Simulation summary

Formula, Symmetry, Functional, HSE06 bulk modulus [GPa], G_HSE06 [GPa], Young's modulus E from the HSE06 hybrid functional [GPa], expt.
YSeF, "P4/nmm, No. 129", HSE06, 98, 51, 129, -
rhombohedral LaCoO3, -, HSE06, 208, 103, 265, "bulk modulus = 122 GPa (295 K, lattice parameters under high pressure), Young's modulus = 83 GPa (ceramic)"
Cs2SrTa2O7, "I4/mmm, No. 139", HSE06, 50, 39, 93, -